First-principles data

- monoclinic C2 N2 Ni1 S2 [C2/m]: PBEsol+DMFT long-time d-shell moment in the paramagnet (maximum over sites) 1.748 μB, instantaneous d-shell moment (maximum over sites) 1.833 μB
- Fm-3m ThN(110) on R-3m Sr2NBr(10-11), fit 2: r2SCAN+rVV10 (remark: this method failed a lab check: work of separation) ideal work of separation (W_sep) 1.11 J m⁻²
- kröhnkite-type Na2Mn(SO4)2·2H2O: r2SCAN+U absolute value of eQV_zz/h at the manganese nucleus 26.0 MHz, highest Mn NQR frequency 7.09 MHz, Vzz(S) -1.22 ×10²¹ V/m², asymmetry parameter η of the S EFG tensor 0.59, absolute value of eQV_zz/h at the sulfur nucleus 2.05 MHz, highest S NQR frequency 1.08 MHz
- monoclinic ZrO2 [P21/c], Al on Zr's site next to interstitial H: PBE0 (0/+1) level relative to the valence band maximum 0.91 eV, (-2/0) level relative to the valence band maximum 4.73 eV
- orthorhombic Ca2 Ga4 Ni5 [Fmmm]: r²SCAN Fermi-level density of states 0.43 per eV per atom
- monoclinic Al2 Au3 Zr2 [C2/m]: r²SCAN real dielectric function ε1(633 nm) 1.6, imaginary part of the dielectric function at 633 nm 24
- SiS2 [P21/c]: r2SCAN+D4 average volume per atom 23.1 Å3/atom [measured: SiS2 (I-42d): volume = 21.34 Å³/atom (diffraction)]
- tetragonal Ga1 Mg1 Ni2 [P4/mmm]: r²SCAN real dielectric function ε1(633 nm) -2.8, imaginary part of the dielectric function at 633 nm 11
- orthorhombic Ga1 Tb1 [Cmcm]: r²SCAN (remark: 4f levels left out) computed VBM–CBM gap 0.00 eV
- Mg2In2Se5 [P-3m1], In on Se's site, site 2d at 1/3 2/3 0.4: r2SCAN+rVV10 with HSE06 band edges (remark: further charges may be stable) number of unpaired electrons per defect of charge +1 0.00, number of unpaired electrons per defect of charge 0 1, number of unpaired electrons per defect of charge -1 0.00
- tetragonal Al1 Ca1 Rh2 [P4/mmm]: r²SCAN real dielectric function ε1(633 nm) -6.0, imaginary part of the dielectric function at 633 nm 17
- GaSn7 [P-43m], (211) surface: r²SCAN γ_surf 0.66 J m⁻²
- monoclinic Ni1 Si2 Zn2 [C2/m]: r²SCAN imaginary dielectric function ε2 (interband only) at 3 eV 22, imaginary dielectric function ε2 (interband only) at 5 eV 9.8
- Cu9In2Ge [P4/mmm], +1% biaxial strain in the (110) plane: GGA-PBEsol average volume per atom 13.3 Å3/atom
- orthorhombic La1 Li1 S1 Se2 Sr1 [Cmcm]: r²SCAN highest Γ-point phonon frequency of the simulation cell 422.9 cm-1
- Ba3YU2O9 [Cm]: HSE maximum magnitude of the atomic-sphere moment μ(U) 1.57 μB
- orthorhombic Br2 H2 S1 Zn1 [Cmc2_1]: r2SCAN+rVV10 shifted to the HSE06 gap direct absorption onset at α = 1 μm⁻¹ 4.24 eV, computed offset of the absorption onset above the band gap 0.22 eV, direct absorption onset at α = 10 μm⁻¹ 4.63 eV, optical absorption coefficient for vertical transitions at a wavelength of 589 nm 0.00 per μm, limiting efficiency of a 0.5-micrometre-thick solar cell based on the direct absorption spectrum 0.0 %
- triclinic C9H7N5 [P-1], under 1.5 GPa pressure: DFT-LDA me* 2.67 m0
- triclinic Ir6 O36 Tl1 Y17 [P1], (001) face: r²SCAN (remark: may be polar) γ_surf 1.23 J m⁻²
- SrSb2Te4 [Cmcm]: HSE computed VBM–CBM gap 0.51 eV
- monoclinic Li3 O4 Sb1 [P2/c]: r²SCAN vibrational free energy F_vib at T = 50 K 71 meV atom⁻¹, vibrational free energy F_vib at T = 100 K 71 meV atom⁻¹, vibrational free energy F_vib at T = 200 K 64 meV atom⁻¹, vibrational free energy F_vib at T = 298 K 51 meV atom⁻¹, vibrational free energy F_vib at T = 600 K -24 meV atom⁻¹, vibrational free energy F_vib at T = 1000 K -178 meV atom⁻¹
- Fm-3m Au(110) on R-3m KErS2(10-14): r2SCAN+rVV10 minimum interfacial distance 2.44 Å, interfacial dipole energy 1.80 eV
- monoclinic C15H12S8 [P2_1/c]: r2SCAN+rVV10 nearest-neighbour C–H distance 1.09 Å, minimum C–C interatomic distance 1.35 Å, nearest-neighbour C–S distance 1.55 Å
- triclinic B2 Fe1 O6 Sn1 [P-1]: HSE maximum magnitude of the atomic-sphere moment μ(Fe) 3.53 μB
- rutile NiF2 [P4_2/mnm]: vdW-DF2 E_f -2.07 eV atom⁻¹ [measured: formation enthalpy = -157.5 kcal/mol (298 K)]
- L21 Co2FeGa: r²SCAN imaginary dielectric function ε2 (interband only) at 0.5 eV 4.9, imaginary dielectric function ε2 (interband only) at 0.75 eV 1.6, imaginary dielectric function ε2 (interband only) at 1 eV 1.7, imaginary dielectric function ε2 (interband only) at 1.25 eV 3.3, imaginary dielectric function ε2 (interband only) at 1.5 eV 18, imaginary dielectric function ε2 (interband only) at 2 eV 40
- kieserite-type NiSeO4·H2O: r2SCAN+U (remark: without LO-TO splitting) highest Γ-point phonon frequency 3237 cm-1
- monoclinic N1 Rh1 Sr6 [C2/m]: r2SCAN+rVV10 nearest-neighbour Sr–N distance 2.64 Å, nearest-neighbour Sr–Rh distance 2.89 Å
- rhombohedral Ir1 K2 La2 O7 [R-3c]: r2SCAN shifted to the HSE06 gap computed offset of the absorption onset above the band gap 0.09 eV, direct absorption onset at α = 10 μm⁻¹ 2.41 eV, optical absorption coefficient for vertical transitions at a wavelength of 589 nm 0.00 per μm, limiting efficiency of a 0.5-micrometre-thick solar cell based on the direct absorption spectrum 16.2 %
- monoclinic Cr1 Ir1 Ni3 [P2_1/m]: r²SCAN plasma frequency 2.21 eV, root-mean-square Fermi velocity 1.41 ×10⁵ m/s, ρλ 16.0 ×10⁻¹⁶ Ω m², lowest plasma frequency ωp 1.71 eV, plasma frequency along the direction where it is highest 2.78 eV, electrical resistivity times electron mean free path (ρ·λ) for transport along the best axis 10.4 ×10⁻¹⁶ Ω m²
- monoclinic O6 Sb1 Sc1 Sr2 [P2_1/c]: r²SCAN static dielectric constant κ 19.4 [measured: O6 Sb1 Sc1 Sr2 (tetragonal): static permittivity = 12.5 (at 1 MHz)]
- monoclinic Cu2 Hf1 Te3 [C2/m]: r²SCAN (remark: without LO-TO splitting) highest Γ-point phonon frequency 207 cm-1